Calculated properties

Within DFT-r2SCAN, Rb$_{2}$SeBr$_{4}$ (I4/mmm, No. 139) (+1% isotropic strain within the (110) plane) is found to have a lattice constant a of 7.701 Å, a lattice constant c of 9.196 Å, a density of 3.469 g/cm³, a mean distance to the nearest neighbour of 2.885 Å, a shortest distance from Se to its first shell of neighbours of 2.620 Å and a longest distance from Se to its first shell of neighbours of 2.621 Å.
ZrTi3Bi2 (C2/m) was studied in DFT-r2SCAN, where its states at the Fermi level per eV per atom of its element (Zr 4d) equals 0.67, its states at the Fermi level per eV per atom of its element (Ti 3d) equals 0.64, its states at the Fermi level per eV per atom of its element (Bi 6s) equals 0.009 and its states at the Fermi level per eV per atom of its element (Bi 6p) equals 0.12.
Hf$_{3}$Rh$_{2}$Cu (P4/mmm, No. 123) was studied in DFT-r2SCAN (remark: metallic, and in good metals electrons carry most of the heat), where its bulk over shear modulus equals 3.95, its longitudinal sound speed equals 4.19 km/s, its transverse sound speed equals 1.82 km/s, its mean sound speed equals 2.06 km/s, its Debye temperature equals 238 K and its minimum lattice thermal conductivity equals 0.66 W/(m K).
MgZr$_{4}$InC$_{2}$ (P$\bar{6}$m2, No. 187) was studied in OFR2, where its density of states within about 0.2 eV of the Fermi level equals 0.589 states/eV per atom.
ZrAu (P4/nmm, No. 129) was studied in DFT-r2SCAN, where its density of states within about 0.2 eV of the Fermi level equals 0.509 states/eV per atom, its mean Fermi velocity equals 5.151 10⁵ m/s, its shear modulus (Hill average) equals 60.58 GPa, its Young's modulus (Hill average) equals 158.4 GPa, its elastic constant C11 equals 188.5 GPa and its elastic constant C12 equals 110.8 GPa.
KLaS$_{2}$ (P6$_{3}$/mmc, No. 194) was studied in DFT-PBEsol, where its elastic constant C13 equals 21.38 GPa, its elastic constant C33 equals 59.84 GPa, its elastic constant C44 equals 18.73 GPa, its Poisson's ratio (Hill average) equals 0.262, its longitudinal speed of sound in a polycrystal equals 4.433 km/s and its transverse speed of sound in a polycrystal equals 2.519 km/s.
As measured, Cu6Sn5 (C2/c) has a bulk modulus of 84.4 GPa (ultrasonic pulse-echo). η′-Cu$_{6}$Sn$_{5}$ was studied in DFT-PBE, where its bulk modulus equals 81 GPa.
Fe4Co2SnSi (P-4m2) was studied in DFT-r2SCAN, where its permittivity at 633 nm (ε1) equals -3.5 and its permittivity at 633 nm (ε2) equals 22.
Electrons in the conduction band of MgZn$_{2}$WN$_{4}$ (I$\bar{4}$2m, No. 121) was studied in r²SCAN + SOC, where its highest power factor over relaxation time (with a coefficient of at least 100 microvolt per K, 300 K) equals 3.8 ×10¹⁰ W/(m K² s) and its highest power factor over relaxation time (with a coefficient of at least 100 microvolt per K, 600 K) equals 13 ×10¹⁰ W/(m K² s).
Within DFT-r2SCAN, Mg2MnSc3S8 (C2/m) is found to have a hole mass (at 11° from the normal to the bc plane) of 0.86 m_e, a hole mass (along b) of 2.1 m_e and a hole mass (at 11° from c) of 2.9 m_e.
BaAg$_{2}$GeSSe$_{3}$ (P1, No. 1) (-2% [100] uniaxial strain) was studied in evGW0@r²SCAN, where its computed band gap equals 1.35 eV.
LaRu$_{2}$(111) on a Zr(0001) substrate was studied in r²SCAN+rVV10, where its work of separation equals 3.15 J/m², its shortest distance across equals 2.42 Å and its contact potential equals -1.51 eV.
Within DFT-r2SCAN, CaCu$_{2}$Al$_{5}$(011) surface (Immm, No. 71) (outermost layer Ca, subsurface Al and, on the other side, outermost layer Al, subsurface Cu) is found to have a mean surface energy of 1.35 J/m² and a mean tensile surface stress averaged over directions of 1.1 N/m.
Within r²SCAN+U, CaFeO3 (P21/c) is found to have an elastic constant (C11) of 281 GPa, an elastic constant (C12) of 122 GPa, an elastic constant (C13) of 120 GPa, an elastic constant (C22) of 267 GPa, an elastic constant (C23) of 108 GPa and an elastic constant (C33) of 298 GPa.
TaHf$_{2}$S$_{4}$Se$_{2}$ (Cm, No. 8) was studied in HSE06+D3(BJ), where its density of states within about 0.4 eV of the Fermi level equals 0.339 states/eV per atom.
RbNdS2 (R-3m) (at 600 K) was studied in r²SCAN+rVV10, where its median free path (heat carriers) equals 11 nm, its median speed (heat carriers) equals 2.1 km/s and its median lifetime (heat carriers) equals 5.4 ps.